Calculated properties

compound	symmetry	case	experiment	method	result
LaPt2B	P6222	-	-	r²SCAN	shear modulus 35 GPa; Young's modulus 97 GPa
hexagonal NaTaTe₂	P6₃/mmc	-	-	derived from a calculation of effective masses (r2SCAN on HSE06+D3's structure, without spin-orbit coupling)	contrast between the electrons' and the holes' directions in r2SCAN 16.8
rhombohedral NaYSe₂	R-3m	-	-	PBEsol	elastic constant C33 58.33 GPa; elastic constant C44 23.46 GPa; Poisson's ratio (Hill average) 0.236; longitudinal speed of sound in a polycrystal 4.136 km/s; transverse speed of sound in a polycrystal 2.431 km/s; elastic Debye temperature 274.6 K
Yb3Si5	P-62m	(10-10) surface	-	r2SCAN+rVV10	surface energy 1.27 J/m2
NiB7P9	P3m1	-	-	r²SCAN	computed band gap 0.00 eV
WO2Br2	Fmm2	-	-	r2SCAN+D4	volume 22.5 Å³/atom
tetragonal In	I4/mmm	-	volume 26.02 Å³/atom (diffraction)	r²SCAN	volume 26.3 Å³/atom
SiC: 4H-SiC with 2 C added and 1 Si removed, structure 2f59ba	-	-	-	PBEsol	energy from the start -0.01 eV
monoclinic Ca₄MgTi₂N₆	C2/m	-	-	r²SCAN	density 3.06 g/cm³; cohesive energy 5.04 eV/atom
Na3Ni4F18	R3	-	-	r2SCAN+U	volume 12.5 Å³/atom
Ta2MnCo4Ir	P4/mmm	-	-	PBE	largest atomic moment 2.04 μB; magnetisation 0.00 T; size of the spin polarisation at Fermi level 0.0 %; lead of parallel spins over the best other order -36 meV per magnetic atom
rhombohedral MnFe₂O₄	R3m	-	MnFe2O4 (Fd-3m): optical gap 1.5 eV (nanostructure, 6 nm, diffuse reflectance)	r²SCAN	computed band gap 0.00 eV
cubic ZnTe	-	ε_[111] = +3%, uniaxial	unstrained ZnTe (F-43m): electron mass 0.13 m_e	PBE+D3	electron effective mass 0.08 m_e
hexagonal Zn₂Mo₃O₈	P6₃mc	-	-	r²SCAN	electronic permittivity by r2SCAN 6.20
tetragonal NbAgCuAl	P4mm	-	-	PBE	formation energy -0.11 eV/atom
cubic Li₈SO₃	Pm-3m	-	-	PBEsol	bulk modulus 67 GPa
α-Ti	P6₃/mmc	-	a = 2.95, c = 4.72 Å, density 4.5 g/cm³ (α, hexagonal)	PBEsol	lattice constant a 2.896 Å; lattice constant c 4.582 Å; density 4.778 g/cm³; mean distance to the nearest neighbour 2.836 Å; shortest distance from Ti to another atom 2.836 Å
orthorhombic Y₂Mo₃Sn₄	Immm	-	-	PBEsol	magnetic moment 0.00 μB/atom
hexagonal LuPtAs	P6₃/mmc	-	-	r²SCAN	volume 19.3 Å³/atom
tetragonal KCu₂S₄	P-4m2	-	-	r²SCAN	density 2.78 g/cm³; energy above competing phases 184 meV/atom; cohesive energy 3.26 eV/atom; states at Fermi level 0.51 per eV per atom
orthorhombic K₃Sc₂Bi₃	Pmmn	-	-	HSE06	computed least direct gap 1.31 eV
orthorhombic KNi₂O₄	Pmmn	-	-	r2SCAN+rVV10	density 4.27 g/cm³; cohesive energy 4.48 eV/atom
tetragonal Na₄SnS₄	P-42₁c	-	-	PBE	volume 24.6 Å³/atom
cubic CdF₂	-	external pressure of 10 GPa	-	PBE+SOC	hole mass (harmonic mean over directions) 2.879 m_e